The electron affinity of the P atom is 0.75 eV.

The element S has an electron affinity of 2.08 eV.